Simulation summary

TiTe2 (space group P6_3/mmc, hexagonal)
functional: vdW-DF3-opt2
theoretical band-gap energy: 0.0 eV
experiment: TiTe2 (P-3m1): band gap 0 eV (metallic, no gap)

ordered CdSe0.25Te0.75 (space group Pm, monoclinic), -1% biaxial strain in the (001) plane
functional: PET-OMAD-S (machine-learned potential)
min. optical phonon freq. at Γ (imag. as negative): 24.24 1/cm